First-principles data

1. ordered YZn<sub>0.5</sub>Hg<sub>0.5</sub> (Fm-3m, No. 225): PBEsol ρ 7.873 g/cm^3, average nearest-neighbor distance 3.121 Å, unit cell dimension a 7.207 Å, mean bond length at the Zn site for 8-fold coordination 3.121 Å, mean bond length at the Hg site for 8-fold coordination 3.121 Å
2. CeYN2 (I41/amd): r²SCAN ΔE<sub>f</sub> -1.81 eV per atom
3. NaSbO<sub>2</sub> (C2/c, No. 15): HSE06 computed E<sub>gap</sub> 2.33 eV
4. InGa<sub>2</sub>Se<sub>3</sub> (Cm, No. 8), gap: HSE06, wavelength: 589, thickness: 500: r2SCAN with spin-orbit coupling, by independent particles and with the shift to HSE06's gap (remark: rough) absorption coefficient at 589 nm with SOC 0.70 per μm
5. Li<sub>2</sub>SnI<sub>6</sub> (P-31m, No. 162): r2SCAN+rVV10 electron DOS mass 0.82 mₑ, effective electron mass m<sub>n</sub>* in the direction of lowest mass 0.51 mₑ, largest principal value of the conduction-band effective mass tensor 0.57 mₑ, energy separation to the next conduction band at the CBM 4.03 eV, valence-band DOS effective mass 5.84 mₑ, minimum eigenvalue of the hole effective-mass tensor 1.17 mₑ
6. Li<sub>2</sub>PdTe<sub>2</sub> (P-3m1, No. 164): r2SCAN+rVV10 ρ 5.72 g/cm^3, E<sub>hull</sub> (compound itself excluded from the hull) 281 meV/atom, cohesive energy (E<sub>coh</sub>) 3.11 eV per atom
7. HfSn<sub>3</sub>O<sub>8</sub> (Immm, No. 71): PBEsol effective mass of electrons 0.26 mₑ
8. PbOsF6 (P-1): r²SCAN ΔE<sub>f</sub> -2.13 eV per atom
9. SnAsBr (P-3m1, No. 164): r2SCAN+rVV10 computed Kane energy E<sub>P</sub> of the lowest direct interband transition 10.09 eV, computed absorption onset relative to the band gap 0.03 eV
10. Rb<sub>3</sub>Cu<sub>3</sub>Br<sub>5</sub>Cl<sub>3</sub> (Pmmm, No. 47), NSP calculation: r2SCAN+rVV10 ρ 4.18 g/cm^3, cohesive energy (E<sub>coh</sub>) 3.08 eV per atom, D(E<sub>F</sub>) 0.287 per eV per atom
11. AsSbSe2Te, sheet, two layers, turned 180°, Se over As: PBE+D3(BJ) interlayer binding energy of the bilayer 0.407 J/m^2
12. FeGe2Se5 (C2221): r²SCAN ΔE<sub>f</sub> -0.31 eV per atom
13. La2O2(SO4) (C2/c): PET-MAD corrected by r2SCAN, by classical dynamics at 300 K linear thermal expansion coefficient at 300 K from molecular dynamics with a DFT-corrected potential 12.9 ×10⁻⁶ K⁻¹
14. zinc-blende ZnSe (F-43m, No. 216): GW (G₀W₀@PBE) computed E<sub>gap</sub> 2.14 eV; vs expt.: band gap = 2.82 eV
15. CaPb<sub>3</sub> (Pm-3m, No. 221): PBEsol (remark: doubtful) density of states N(E) averaged over approximately E<sub>F</sub> ± 0.2 eV 0.368 states/eV per atom, mean Fermi velocity ⟨v<sub>F</sub>⟩ 5.384 10⁵ m/s
16. YPd<sub>3</sub>Se<sub>4</sub> (Pm-3n, No. 223): r2SCAN+rVV10 mean atomic volume 21.1 Å3/atom
17. PtAu<sub>4</sub> (I4/m, No. 87): r²SCAN net magnetic moment μ 0.00 μB/atom
18. Na2PbCdO4 (C2/m): r²SCAN ρ 6.81 g/cm^3, E<sub>hull</sub> (compound itself excluded from the hull) 3 meV/atom, cohesive energy (E<sub>coh</sub>) 3.61 eV per atom
19. Ni<sub>4</sub>Bi<sub>13</sub>I<sub>6</sub> (Immm, No. 71): r2SCAN+rVV10 current spin polarization (I<sub>maj</sub> − I<sub>min</sub>)/(I<sub>maj</sub> + I<sub>min</sub>) 0.0 %, r.m.s. velocity on the Fermi surface 4.97 10⁵ m/s, lowest plasma frequency ω<sub>p</sub> along any direction 0.42 eV, resistivity–mean free path product 46.8 10⁻¹⁶ Ω m², ρ<sub>0λ</sub> along the optimal transport axis 17.0 10⁻¹⁶ Ω m², worst-axis ρλ product 902.6 10⁻¹⁶ Ω m²
20. Ba<sub>2</sub>MgPuO<sub>6</sub> (Fm-3m, No. 225): r²SCAN reaction energy for O<sub>2</sub> evolution 4.46 eV per molecule, first-step weight loss due to O<sub>2</sub> release 2.5 %
21. Co<sub>3</sub>BeP<sub>2</sub> (P2<sub>1</sub>2<sub>1</sub>2<sub>1</sub>, No. 19): r²SCAN ρ 6.99 g/cm^3, E<sub>hull</sub> (compound itself excluded from the hull) 105 meV/atom, cohesive energy (E<sub>coh</sub>) 4.47 eV per atom, D(E<sub>F</sub>) 0.17 per eV per atom
22. fluorite-type CuAl<sub>2</sub> (Fm-3m, No. 225): r²SCAN B<sub>0</sub> 108 GPa; vs expt.: CuAl2 (I4/mcm): bulk modulus = 117 GPa (powder, equation of state fit)
23. FeScO<sub>3</sub> (P6<sub>3</sub>/mmc, No. 194): r2SCAN+U B<sub>0</sub> 193 GPa
24. GaFeF6 (#14): r²SCAN ρ 4.12 g/cm^3, E<sub>hull</sub> (compound itself excluded from the hull) 6 meV/atom, cohesive energy (E<sub>coh</sub>) 4.35 eV per atom
25. TiSiC<sub>2</sub> (P-4m2, No. 115): PET-OMat-S (machine-learned potential) lowest zone-center optical phonon frequency (negative if imaginary) 241.8 cm-1
26. GdRhH2 (P4/mmm): r²SCAN ρ 9.26 g/cm^3, cohesive energy (E<sub>coh</sub>) 4.18 eV per atom, D(E<sub>F</sub>) 0.33 per eV per atom
27. 2H-SnS<sub>2</sub> (P-3m1, No. 164): PET-MAD-S 1.6+D3(BJ) (machine-learned potential) mean atomic volume 22.9 Å3/atom
28. NaBBr4 (#63): PET-MAD-S 1.6 (machine-learned potential) ΔE<sub>f</sub> -1.09 eV per atom
29. BaSrY<sub>2</sub>Pd<sub>4</sub> (Pmm2, No. 25): r²SCAN ΔE<sub>f</sub> -0.73 eV per atom
30. CuNbCl<sub>6</sub> (Cm, No. 8): r2SCAN+D4 net magnetic moment μ 0.00 μB/atom
31. CaC<sub>2</sub> (I4/mmm, No. 139): PBEsol (remark: doubtful) direction-averaged hole mass m<sub>h</sub> (harmonic mean) 2.216 mₑ
32. PbCu<sub>2</sub>O<sub>2</sub> (C2/c, No. 15): DD-r2SCANH with spin-orbit coupling computed E<sub>gap</sub> 1.53 eV; vs expt.: band gap = 1.7 eV (powder, optical measurement)